rubidium aluminate (RbAlO2) (Fd-3m); r2SCAN meta-GGA; mean atomic volume 16.1 Å^3/atom [experiment: volume 15.47 Å³/atom (diffraction)]
ScPt intermetallic (R-3m); GGA-PBEsol; mean atomic volume 17.3 Å^3/atom [experiment: ScPt (Pm-3m): volume 17.45 Å³/atom (diffraction)]
potassium silver bromide (K3AgBr4) (Pm-3m); GGA-PBE; mean atomic volume 33.9 Å^3/atom
Ge4As2Te7 (R-3m); r2SCAN+rVV10; mean atomic volume 27.1 Å^3/atom